{"formula": "lithium metaborate", "sg": "P2₁/c, monoclinic", "xc": "r2SCAN+D3", "V/N [Å^3/atom]": 9, "lab value": "volume 9.26 Å³/atom (diffraction)"}
{"formula": "GeRuSiO₆", "sg": "P2₁, monoclinic", "xc": "r2SCAN meta-GGA", "V/N [Å^3/atom]": 12}
{"formula": "NbVCAs", "sg": "P6₃mc, hexagonal", "xc": "r2SCAN meta-GGA", "V/N [Å^3/atom]": 13}
{"formula": "CdZn₃SSe₃", "sg": "P3m1, trigonal", "xc": "r2SCAN+D4", "V/N [Å^3/atom]": 23}
{"formula": "NbAg₅", "sg": "P4/mmm, tetragonal", "xc": "r2SCAN meta-GGA", "V/N [Å^3/atom]": 17}
{"formula": "Sc4Se5", "sg": "C2/c", "xc": "r2SCAN+rVV10", "V/N [Å^3/atom]": 22}
{"formula": "Tl₃Pr₂TmTe₆", "sg": "C2/m, monoclinic", "xc": "r2SCAN+rVV10", "V/N [Å^3/atom]": 35}
{"formula": "V₄Mo", "sg": "R-3m, rhombohedral", "case": "P = 4 GPa", "xc": "r2SCAN meta-GGA", "V/N [Å^3/atom]": 13}
{"formula": "Pd₂Ta₅N₄", "sg": "P6₃/mmc, hexagonal", "xc": "r2SCAN meta-GGA", "V/N [Å^3/atom]": 12}
{"formula": "Y₇Cu₃Te₁₂", "sg": "P1, triclinic", "xc": "r2SCAN+rVV10", "V/N [Å^3/atom]": 31}
{"formula": "copper germanide", "sg": "Pm-3m, cubic", "xc": "r2SCAN meta-GGA", "V/N [Å^3/atom]": 12}
{"formula": "Ni₂CuZn₉", "sg": "P-1, triclinic", "xc": "r2SCAN meta-GGA", "V/N [Å^3/atom]": 13}
{"formula": "ZrCuPdAu", "sg": "Pmmm, orthorhombic", "xc": "r2SCAN+SOC", "V/N [Å^3/atom]": 17}
{"formula": "Ca₂Sr₂SiGe", "sg": "P-4m2, tetragonal", "xc": "DFT (PBEsol)", "V/N [Å^3/atom]": 33}
{"formula": "Al₄BN₄As", "sg": "R3m, rhombohedral", "case": "P = 1 GPa", "xc": "DFT (PBEsol)", "V/N [Å^3/atom]": 11}
{"formula": "Li₂AgPS₄", "sg": "I-42m, tetragonal", "xc": "r2SCAN+D4", "V/N [Å^3/atom]": 20}
{"formula": "Pd₂AuCuSn₄", "sg": "P-31m, trigonal", "xc": "DFT (PBEsol)", "V/N [Å^3/atom]": 20}
{"formula": "Ba₂SrAg₃Bi₄", "sg": "P-4m2, tetragonal", "xc": "r2SCAN+rVV10", "V/N [Å^3/atom]": 32}
{"formula": "LaRh2Zn3", "sg": "P6/mmm", "case": "-1% uniaxial strain along [1-100]", "xc": "HISS", "V/N [Å^3/atom]": 18}
{"formula": "Ni₅Zn₄Al", "sg": "P4/mmm, tetragonal", "xc": "r2SCAN meta-GGA", "V/N [Å^3/atom]": 12}
{"formula": "orthorhombic barium orthosilicate", "sg": "Pnma, orthorhombic", "xc": "PET-OMat (a learned potential that was trained on PBE), at its own relaxed structure and not DFT's", "V/N [Å^3/atom]": 17, "lab value": "volume 15.84 Å³/atom (diffraction)"}
{"formula": "BaSr₃Sn₄O₁₂", "sg": "Pm, monoclinic", "xc": "r2SCAN meta-GGA", "V/N [Å^3/atom]": 13}
{"formula": "MoSi", "sg": "P2₁3, cubic", "xc": "r2SCAN meta-GGA", "V/N [Å^3/atom]": 14}
{"formula": "Sr₂CaSnO", "sg": "P4/mmm, tetragonal", "xc": "HSE06 hybrid DFT", "V/N [Å^3/atom]": 26}